monoclinic Ta2Te3 in C2/m
functional: r2SCAN+rVV10
electronic DOS at the Fermi energy: 0.32 per eV per atom

4H-Ge in P6_3/mmc, (0001) slab, top layer Ge, then Ge, pattern: 1 of 2 that end so
functional: r²SCAN
γ_surf: 1.35 J/m2
measured: Ge (Fd-3m): surface energy 1.06 J/m² ({111} implied)

tetragonal YSc3Ag4 in P4/mmm
functional: r²SCAN
remark: metallic, and in good metals electrons carry most of the heat
B/G ratio: 2.57
speed of sound (longitudinal): 4.42 km/s
vt: 2.24 km/s
mean sound velocity vm: 2.51 km/s
Debye characteristic temperature: 271 K
minimum lattice thermal conductivity κ_min: 0.65 W/m-K

triclinic Nd2(C2O4)(HPO3)2·4H2O in P-1
functional: r²SCAN
VB1–VB2 splitting: 0.05 eV

monoclinic PbSb2O6 in C2/m
functional: GGA-PBEsol
lowest q = 0 optical phonon frequency ν_opt (minus sign if imaginary): 44.96 cm^-1
orientationally averaged electronic relative permittivity εr,∞: 4.795
n_avg (long-wavelength limit, mean over directions): 2.190
measured: PbSb2O6 (P-31m): refractive index 1.92 (at 589 nm, along c, immersion in Cargille liquids)

tetragonal Sc2PtAg in P4/mmm
functional: r²SCAN
real relative permittivity (n² − k²) at 633 nm: -4.4
Im(ε) at 633 nm: 6.5

tetragonal ZrRuPdGa in I-4m2
functional: r²SCAN
formation energy per atom: -0.67 eV per atom

WPd2 in Immm
functional: r²SCAN
Drude plasma energy ħΩ_p: 5.58 eV
vF,rms: 5.61 ×10⁵ m/s
ρ0 × λ: 9.79 ×10⁻¹⁶ Ω m²
minimum unscreened plasma frequency: 3.92 eV
ωp,max: 7.20 eV
ρλ along the most favorable axis: 6.36 ×10⁻¹⁶ Ω m²

tetragonal HfZr2InC in P4/mmm
functional: r²SCAN
hafnium 5d density of states at the Fermi energy per eV per hafnium atom: 0.65
zirconium 4d density of states at the Fermi energy per eV per zirconium atom: 0.75
indium 5s density of states at the Fermi energy per eV per indium atom: 0.001
indium 5p density of states at the Fermi energy per eV per indium atom: 0.032
carbon 2p density of states at the Fermi energy per eV per carbon atom: 0.044

triclinic C10H13Cl3S2Se in P-1
functional: r2SCAN+rVV10
EFG tensor eigenvalue Vzz for Se: -106 ×10²¹ V/m²
electric field gradient asymmetry η at the selenium nucleus: 0.05

triclinic C15H11CuN11 in P-1
functional: r2SCAN+rVV10
⟨q_Bader⟩(Cu): 1.14 e
⟨q_Bader⟩(C): 0.36 e
⟨q_Bader⟩(N): -0.69 e
⟨q_Bader⟩(H): 0.10 e

orthorhombic Np in Pnma
functional: GGA-PBEsol
mean atomic volume: 17.6 A^3/atom
measured: volume 19.22 Å³/atom (diffraction)

orthorhombic Ca3Cu2Al9 in Immm
functional: r²SCAN
mean atomic volume: 19.1 A^3/atom

baddeleyite (ZrO2), magnesium-gallium pair (Mg(Zr)–Ga(Zr))
functional: HSE
remark: the host may rearrange around Ga_Zr–Mg_Zr(-1)
net spin magnetic moment ms at defect charge -1: 0 μ_B

monoclinic SrMnNiGe2 in C2
functional: PBEsol+DMFT
largest screened d-shell local moment in the paramagnetic phase: 3.462 μ_B
highest instantaneous on-site magnetic moment of the d electrons: 3.626 μ_B

hexagonal Hf3GeC2 in P6_3/mmc
functional: r²SCAN
ε2^inter(3 eV): 12
ε2^inter(5 eV): 8.9

monoclinic NiZr2S4 in Cm
functional: r2SCAN with spin–orbit coupling
valence-band spin splitting Δv: 0.00 meV
coefficient α of the SOC-induced valence-band spin splitting: 0.11 eV Å
spin splitting of the conduction band: 7 meV
spin-splitting parameter α of the conduction band: 0.10 eV Å

monoclinic Co8Pt3 in C2/m
functional: r²SCAN
shear modulus: 86 GPa
modulus of elasticity: 227 GPa

trigonal HfTaSnS6 in P3m1, fluorine substitutional on sulfur (site 3 of 6), 1 out of 24
functional: rVV10
substitution energy: -1.99 eV

orthorhombic Y4Ni3Au in Pmm2
functional: r²SCAN
mean atomic volume: 21.0 A^3/atom

Zn8Se7S in F-43m, Zn migration by the vacancy mechanism, charge: 2, path: the easiest
functional: HSE06 on a learned potential's paths
activation barrier for hopping: 1.15 eV

orthorhombic MgScZrS4 in Imma
functional: r²SCAN
unscreened Drude plasma energy: 2.76 eV
minimum unscreened plasma energy over polarizations: 2.18 eV
energy of the lowest-lying plasmon: 1.47 eV
spectral width of the transmission window above the plasmon: 1.37 eV
solar-weighted absorptance of an optically thick sample: 74 %
visible light transmittance of a 10 nm film: 91 %

triclinic H2InCl5 in P1
functional: MACE-MPA-0+D3(BJ) (machine-learned potential)
lowest q = 0 optical phonon frequency ν_opt (minus sign if imaginary): 40.19 cm^-1

monoclinic Cu3B2P2O9(HPO4)(OH)2 in Cc
functional: r²SCAN
incompressibility: 104 GPa

tetragonal BaCu2O2 in I4_1/amd, copper-on-barium antisite defect, optimal growth conditions for forming the defect
functional: r2SCAN with HSE06 band edges
formation energy E_f of the defect with charge -2 for a Fermi level at the top of the valence band: 4.89 eV
formation energy E_f of the defect with charge -3 for a Fermi level at the top of the valence band: 7.50 eV

P-3m1 HfS2(0001) on R-3m Ba3P2O8(0001)
functional: r2SCAN+rVV10
interface separation energy: 0.27 J/m2
shortest nearest-neighbor distance across the interface: 3.20 angstrom
interfacial dipole energy: 0.83 eV

trigonal Mo3IrRhAl3 in P3m1
functional: GGA-PBEsol
elastic stiffness constant C44: 73.14 GPa
νH: 0.321
aggregate compressional wave velocity VP: 5.944 km/s
transverse sound velocity vt of the polycrystalline aggregate: 3.051 km/s
Debye temperature ΘD from the average sound velocity: 408.6 K

trigonal Ca2Bi2Se5 in P-3m1, for T = 300 K
functional: r2SCAN+rVV10
median speed of the phonons responsible for heat conduction along the hardest heat-flow direction: 0.86 km/s
median relaxation time τ of the heat carriers in the most thermally resistive direction: 85 ps

hexagonal HoPdTl in P-62m
functional: r²SCAN
incompressibility: 95 GPa

monoclinic Tl2CeAcSe4 in P2/m
functional: r2SCAN+rVV10
hole effective mass along b: 42 m_0

trigonal KNpSnBr6 in P-31c
functional: r2SCAN+U
Np spin moment magnitude (with SOC): 3.65 μ_B
total ms (with SOC): 3.88 μB per formula unit

trigonal Sb3AlN3P in P3m1
functional: HSE
computed bandgap: 0.00 eV